First-principles data

With DFT-PBEsol, we obtain for Cd2HgSSe2 [P1] an isotropic aggregate VS of 1.577 km/s and a Debye temperature ΘD from the average sound velocity of 176.1 K. With DFT-PBEsol, we obtain for AuAsO2 [P21/m] an isotropic aggregate VS of 1.399 km/s and a Debye temperature ΘD from the average sound velocity of 191.2 K. With PET-MAD-S 1.6 (machine-learned potential), we obtain for HfMoS₂TeSe [Imm2] an isotropic aggregate VS of 1.598 km/s and a Debye temperature ΘD from the average sound velocity of 187.2 K. Calculations on hexagonal close-packed iridium with DFT-r2SCAN yield an isotropic aggregate VS of 2.629 km/s and a Debye temperature ΘD from the average sound velocity of 360.6 K. As measured, Ir (Fm-3m) has a transverse speed of sound of 3.29 km/s (polycrystal). As measured, Ir (fcc, Fm-3m) has a Debye temperature of 425 K (0 K).